Simulation summary

Crystal; Space group; System; Functional; Calculated band gap [eV]; observed
Rh-Pd-Au compound RhPd2Au; R-3m; -; HSE06 hybrid DFT; 0.0; -
NbMo2; Cmcm; at 6 GPa; HISS+SOC; 0.0; -
Ga3AlPAs3; R3m; +2.4% biaxial strain in the (11-20) plane, other dimensions held; DD-r2SCANH; 1.4; -
Cs5AuI4; I4/m; -; HSE06 hybrid DFT; 4.1; -
molybdenum tungsten oxide Mo3WO12; Cm; at p = 4 GPa; HSE06 hybrid DFT; 2.3; -
Lu2O2(SO4) (lutetium oxysulfate); C2/c; -; HSE06 hybrid DFT; 7.3; -
zinc blende cadmium telluride; -; -; DFT (PBE); 0.6; band gap = 1.44 eV
Ti-W compound TiW; P4/mmm; -; DFT (PBEsol); 0.0; -
Hf3S3Se2Te; P3m1; -; HSE06 hybrid DFT; 0.0; -
Zr-W compound Zr3W2; I4/mmm; -; BLYP; 0.0; -
Rh-Sn compound RhSn2; Pnma; strained +1.8% in shear between [001] and [100]; DFT (PBEsol); 0.0; unstrained RhSn2 (C16, I4/mcm): band gap = 0 eV (a metal, no gap)
cubic Laves phase Co2Zr; -; [001] axis strained by +1.6%, remaining dimensions unchanged; HSE06 hybrid DFT; 0.0; -